Nb2CrSi6 (space group C222) | r2SCAN meta-GGA (remark: metallic, and in good metals electrons carry most of the heat) | K/μ 1.15 | speed of longitudinal sound waves 8.22 km/s | shear wave velocity 5.21 km/s | mean acoustic wave velocity 5.73 km/s | Debye temp. 712 K | lower limit of lattice thermal conductivity 1.8 W/(m·K)
Dy2CdTe4 (space group Fd-3m) | r2SCAN+rVV10 | K/μ 3.30 | speed of longitudinal sound waves 3.21 km/s | shear wave velocity 1.49 km/s | mean acoustic wave velocity 1.68 km/s | Debye temp. 153 K | lower limit of lattice thermal conductivity 0.32 W/(m·K)
C11H10Cu2I2N2S (space group P-1) | r2SCAN+rVV10 | K/μ 2.61 | speed of longitudinal sound waves 3.12 km/s | shear wave velocity 1.57 km/s | mean acoustic wave velocity 1.76 km/s | Debye temp. 226 K | lower limit of lattice thermal conductivity 0.65 W/(m·K)
Fe2Ni (space group Pnma) | r2SCAN meta-GGA (remark: metallic, and in good metals electrons carry most of the heat) | K/μ 4.49 | speed of longitudinal sound waves 5.39 km/s | shear wave velocity 2.23 km/s | mean acoustic wave velocity 2.53 km/s | Debye temp. 334 K | lower limit of lattice thermal conductivity 1.1 W/(m·K); vs observed: Fe2Ni (alloy, Fm-3m): Debye temperature 372.7 K (from elastic constants, from ultrasonic elastic constants at 298 K)